Simulation summary

DFT-r2SCAN run on LaSbSiO6 (P-31c, trigonal) finished: E_form = -2.7 eV per atom
BLYP run on Cd6Te5Se (Cm) (remark: doubtful: it includes the strain energy of another functional's geometry) finished: E_form = -0.5 eV per atom
DFT-r2SCAN run on Cs3Sb2(NO3)3F6 (C2/c) finished: E_form = -1.6 eV per atom
DFT-r2SCAN run on Zr2Zn3Al (Pmm2) finished: E_form = -0.4 eV per atom
DFT-PBEsol run on Hf2GaC (R-3m, rhombohedral) finished: E_form = -0.8 eV per atom
DFT-r2SCAN run on Ba2SrZn3In9 (Fmm2, orthorhombic) finished: E_form = -0.5 eV per atom
DFT-r2SCAN run on Ba3Zn2Sb4 (C2/m, monoclinic) finished: E_form = -0.9 eV per atom
DFT-PBEsol run on MgCd3F8 (Immm, orthorhombic) finished: E_form = -2.5 eV per atom
DFT-r2SCAN run on AgAlS0.75Se1.25 (I-42d), random alloy finished: E_form = -0.8 eV per atom
DFT-HSE06 run on CsRbBr2F2 (Cmcm, orthorhombic) finished: E_form = -1.9 eV per atom
DFT-r2SCAN run on lanthanum phosphate (I41/a, tetragonal) finished: E_form = -3.2 eV per atom; vs experiment: LaPO4 (P21/c): formation enthalpy = -1994 kJ/mol (powder, 298 K, oxide melt solution calorimetry)
r²SCAN+rVV10 run on FrRbAt2 (R-3m) finished: E_form = -1.5 eV per atom
BEEF-vdW run on B1 yttrium nitride finished: E_form = -1.7 eV per atom; vs experiment: formation enthalpy = -71.5 kcal/mol (fcc, 298 K)
r²SCAN+U run on Mn2Si2O7 (Cmcm, orthorhombic) finished: E_form = -2.5 eV per atom
DFT-r2SCAN run on Sr2ZnN2 (I4/mmm) finished: E_form = -0.7 eV per atom
DFT-HSE06 run on InGa2Al3As6 (P3m1) finished: E_form = -0.5 eV per atom
DFT-HSE06 run on CaAgGa4 (C2/m, monoclinic) (remark: doubtful: it includes the strain energy of another functional's geometry) finished: E_form = -0.2 eV per atom
r²SCAN+U+rVV10 run on Cr(SO4)2Cl (C2/m, monoclinic) finished: E_form = -1.3 eV per atom
DFT-r2SCAN run on Sc2Zr2Tl4C3 (P-3m1, trigonal) finished: E_form = -0.6 eV per atom
vdW-DF2 run on Pb3Bi(PO4)3 (Cc, monoclinic) finished: E_form = -2.0 eV per atom
DFT-r2SCAN run on Ge3WN4 (P-3m1, trigonal) finished: E_form = -0.2 eV per atom
DFT-r2SCAN run on VNi2Ru (P4/mmm) finished: E_form = -0.2 eV per atom
DFT (LDA) run on Ca2Sn2GeP (P4mm, tetragonal) (remark: doubtful: it includes the strain energy of another functional's geometry) finished: E_form = -0.6 eV per atom
r²SCAN+rVV10 run on Cs6HfS4 (P63mc, hexagonal) finished: E_form = -1.3 eV per atom
r²SCAN+rVV10 run on KNdSiS4 (P21) finished: E_form = -1.7 eV per atom
r²SCAN+U run on BaNi(SeO4)2 (R-3, rhombohedral) finished: E_form = -1.5 eV per atom
DFT-r2SCAN run on Pt6CuAl5 (Immm, orthorhombic) finished: E_form = -0.9 eV per atom
DFT-HSE06 run on CaSiSeO6 (P312, trigonal) finished: E_form = -2.0 eV per atom
DFT-r2SCAN run on Rb2BaP4O12 (I-4, tetragonal) finished: E_form = -2.6 eV per atom
DFT (LDA) run on YGaSe2 (R-3m, rhombohedral) finished: E_form = -1.3 eV per atom
DFT-PBEsol run on NbNiSi (P4/nmm, tetragonal) finished: E_form = -0.8 eV per atom
DFT-r2SCAN run on Ba3CaGe2O6 (P-3m1, trigonal) finished: E_form = -2.6 eV per atom